DFT results

DFT-r2SCAN predicts that PbBiF₇ (P2₁) has an effective mass of conduction electrons along a direction inclined 12° to the reciprocal lattice vector a* of 0.76 m₀, a m_e* along b of 0.90 m₀ and a m_e* (12° from [001]) of 2.0 m₀.

r²SCAN+rVV10 gives the Y₄Se₂S(101̄1) surface (R3̄m) (outermost layer Se, subsurface Y and S) an E_vac − E_F of 3.38 eV.

r²SCAN+U+rVV10 predicts that KNiBr₃ (Pnma) has a hole effective mass along [010] of 0.72 m₀.

DFT-r2SCAN predicts that ScAgAu₄ (C2/m) has a theoretical electronic band gap of 0.00 eV.

DFT-r2SCAN gives Hf₄GaSb (P4/mcc) a ⟨q_Bader⟩(Hf) of 0.77 e, a ⟨q_Bader⟩(Ga) of -1.66 e and a ⟨q_Bader⟩(Sb) of -1.42 e.

r²SCAN with HSE06's shift gives amorphous Si48Al32Y20 oxide (remark: a learned potential made the glass) a theoretical optical band gap E_g from the Tauc plot of 6.402 eV and a refractive index at 633 nm of 1.636.

DFT-r2SCAN gives TiPt₂Zn (Pmmn) a N_3d(E_F) of Ti in states/(eV·Ti atom) of 0.71, a N_5d(E_F) of Pt in states/(eV·Pt atom) of 0.17 and a N_3d(E_F) of Zn in states/(eV·Zn atom) of 0.009.

DFT-HSE06 predicts that TiNb₂Ru₄Al (R3̄m) ((0001) biaxial strain, ε = +1%) has a volume of 14.8 Å³ per atom.

DFT-r2SCAN gives Y₄IrPd₃ (P4/mmm) a lightness in the CIE L*a*b* color space of 75, a CIELAB a* of 4, a CIE b* of 14 and a CIE 1976 a,b chroma of 15.

DFT-HSE06 predicts that Rb₂TeO₂F₄ (I4/m) (-2.4% [001] uniaxial strain, lateral dimensions fixed) has a theoretical direct gap E_g,dir of 5.330 eV.

r²SCAN with HSE06 band edges gives the V_K defect in KCa₄(BO₃)₃ (Ama2) (defect formation energy minimized over growth conditions) (remark: further charges may be stable) an energy of formation for net charge -1 with the electron chemical potential at the VBM of 2.22 eV.

DFT-r2SCAN predicts that Y₄ZrAl₅ (P4/mmm) has a mean Bader basin volume V_Bader of Y of 17.7 Å^3, a mean Bader basin volume V_Bader of Zr of 18.6 Å^3 and a mean Bader basin volume V_Bader of Al of 27.3 Å^3.

r²SCAN+rVV10 gives CsAg₂P₂Se₆ (P1̄) a zz component of the P electric-field-gradient tensor in its principal axis system of -0.58 ×10²¹ V/m² and an asymmetry parameter of the electric field gradient at P of 0.72.

SevenNet-l3i5 (machine-learned potential) gives YNiSi (P6̄m2) (remark: doubtful: it relaxed to a cell whose proportions differ from the given one's by over 8%) a wavenumber of the lowest-lying optical phonon at the Brillouin zone centre (negative if imaginary) of 123.5 cm⁻¹.

DFT-r2SCAN gives AgZn₂GaS₄ (Pmn2₁) a volume of 20.6 Å³ per atom.

In experiments on SrZrO3 (Pnma), the volume is 13.79 Å³/atom (diffraction). PET-MAD-S 1.6 (machine-learned potential) gives SrZrO₃ (Cmcm) a volume of 13.9 Å³ per atom.

DFT-r2SCAN gives Ba₂PdInO₆ (Fm3̄m) a zz component of the Ba electric-field-gradient tensor in its principal axis system of 0.00 ×10²¹ V/m², a zz component of the Pd electric-field-gradient tensor in its principal axis system of 0.00 ×10²¹ V/m², a zz component of the In electric-field-gradient tensor in its principal axis system of 0.00 ×10²¹ V/m², a zz component of the O electric-field-gradient tensor in its principal axis system of 14.6 ×10²¹ V/m², an asymmetry parameter of the electric field gradient at O of 0.00 and a magnitude of C_Q(O) of 9.04 MHz.

r²SCAN+SOC gives TiMn3Ga2C2 (P3m1) an orbital moment per Ti atom (M ∥ c) of -0.004 μ_B.

r²SCAN+rVV10 predicts that Cd2Ga3P3Se2 (P63/mmc) has a magnetic moment per atom of 0.00 μB per atom.

DFT-r2SCAN predicts that Sc5TiRu6 (Immm) has a bare conduction-electron plasma energy E_p of 6.36 eV, a lowest principal unscreened plasma frequency of 6.10 eV, a lowest plasmon energy ħω_pl of 11.09 eV, a solar absorptance α_s (opaque) of 41 %, a luminous transmittance of a 10 nm thick film of 28 % and a width of the hyperbolic region of 0.00 eV.

r²SCAN shifted to the HSE06 gap predicts that Bi₂TiO₅ (Pnma) has a refractive index along the a axis at 589 nm of 2.38, a refractive index for 589 nm light polarised parallel to the b-axis of 2.38 and a refractive index n_c at 589 nm of 2.31.

PBEsol+SOC predicts that RhNi₃Zn₄ (P4/mmm) has an electronic DOS in a window of about ±0.2 eV centered on the Fermi energy of 0.317 states/eV per atom.

r²SCAN+SOC predicts that the Mg_In defect in Y₃IrPdAgIn₃ (P3) (sublattice concentration 1/9) has an electronic DOS in a window of about ±0.4 eV centered on the Fermi energy of 0.521 states/eV per atom.

DFT-r2SCAN gives Sc₃HfTi₂N₆ (C2/m) a N(E_F) of 0.31 per eV per atom.